Simulation summary

We ran r2SCAN+rVV10 on InAlS3 (space group P21/m, no. 11) and found that its Vzz(In) is 16.2 ×10²¹ V/m², its electric field gradient asymmetry η at the indium nucleus is 0.74, its magnitude of e²qQ/h at the In site is 303 MHz, its highest In NQR frequency is 48.1 MHz, its Vzz(Al) is -0.35 ×10²¹ V/m² and its electric field gradient asymmetry η at the aluminum nucleus is 0.07. We ran SevenNet-0 (machine-learned potential) on CsCl-type RhIn (+0.5% equibiaxial strain in (110)) and found that its average volume per atom is 17.1 A^3/atom. When unstrained RhIn (Pm-3m) is measured, the volume is 16.32 Å³/atom (diffraction). We ran r2SCAN+rVV10 on CsPb2PdBr8 (space group P-1, no. 2) and found that its Pd spin moment magnitude (with SOC) is 0.47 μB. When N on O's site in K2NiF4-type Ca2GeO4 (space group I4/mmm) (site 4c at 0 0.5 0) is calculated with r2SCAN with HSE06 band edges (remark: further charges may be stable), the (3+/2+) thermodynamic transition level above the valence band edge is 0.53 eV, the (3+/2+) thermodynamic transition level below the conduction band edge is 4.55 eV, the (2+/0) thermodynamic transition level above the valence band edge is 1.35 eV, the (2+/0) thermodynamic transition level below the conduction band edge is 3.73 eV, the (0/-) thermodynamic transition level above the valence band edge is 2.02 eV and the (0/-) thermodynamic transition level below the conduction band edge is 3.06 eV. We ran TASK on C4F6 (space group R-3m, no. 166) (under an applied pressure of 1.5 GPa) (remark: doubtful) and found that its CBM effective mass is 5.99 mₑ. We ran r2SCAN+rVV10 on Ba4InN (space group Cmcm, no. 63) and found that its D_calc is 4.92 g/cm^3. We ran r²SCAN on CoCuGa2Ge (space group P3m1, no. 156) and found that its average volume per atom is 14.1 A^3/atom. We ran r2SCAN+rVV10 on C15H7F3N2OS (space group P-1, no. 2) and found that its average volume of carbon atoms by Bader partitioning is 10.0 Å³, its average volume of hydrogen atoms by Bader partitioning is 6.2 Å³, its average volume of oxygen atoms by Bader partitioning is 14.0 Å³, its average volume of nitrogen atoms by Bader partitioning is 22.2 Å³, its average volume of sulfur atoms by Bader partitioning is 25.6 Å³ and its average volume of fluorine atoms by Bader partitioning is 15.5 Å³. We ran r²SCAN on Sc8OsAg2 (space group C2/m, no. 12) and found that its Sc–Os nearest-neighbor distance is 2.68 Å and its Sc–Ag nearest-neighbor distance is 2.71 Å. We ran r²SCAN on Rh2In2Sn (space group P4/mbm) and found that its Vzz(Rh) is 5.02 ×10²¹ V/m², its electric field gradient asymmetry η at the rhodium nucleus is 0.59, its Vzz(In) is 11.4 ×10²¹ V/m², its electric field gradient asymmetry η at the indium nucleus is 0.16, its magnitude of e²qQ/h at the In site is 214 MHz and its highest In NQR frequency is 35.5 MHz. We ran GGA-PBEsol on Mg4ZnO5 (space group I4/mmm, no. 139) (under an applied pressure of 9 GPa) and found that its frequency of the lowest Γ-point optical mode (negative values denote imaginary frequencies) is 136.5 cm^-1, its directionally averaged lattice thermal conductivity κL at 300 K is 30.46 W/m·K, its in-plane (⊥ c) lattice thermal conductivity at 300 K is 34.34 W/m·K and its lattice thermal conductivity (κxx + κyy + κzz)/3 at 300 K with one isotope per element is 32.54 W/m·K. When F incorporated on the Te sublattice (F_Te) in Cu2CdGeTe3S (space group Cm, no. 8) (2a (0.63, 0, 0.19)) is calculated with HSE, the (+/-) thermodynamic transition level above the valence band edge is 0.61 eV and the (+/-) thermodynamic transition level below the conduction band edge is 0.14 eV.